rock-salt NbC in Fm-3m, #225 (compare: mixture) was studied in LDA, where its volume in LDA equals 10.84 Å³ per atom and its formation energy in LDA equals -0.628 eV per atom. Measurements on it find a volume of 11.16 Å³/atom (diffraction) and a formation enthalpy of -33.6 kcal/mol (cubic).